DFT results

Measurements on As2BaZn2 (Pnma) find a volume of 23.19 Å³/atom (diffraction). At the self-consistent phonons (a learned potential corrected by r²SCAN, on DFT's structure as the potential relaxed it when warm) level, alpha-As2BaZn2 shows a SCPH volume V at T = 300 K with an interatomic potential corrected to the r2SCAN level of 23.49 Å³/atom and a degree of anharmonicity at 300 K (SCPH, machine-learned potential corrected to r2SCAN) of 0.25.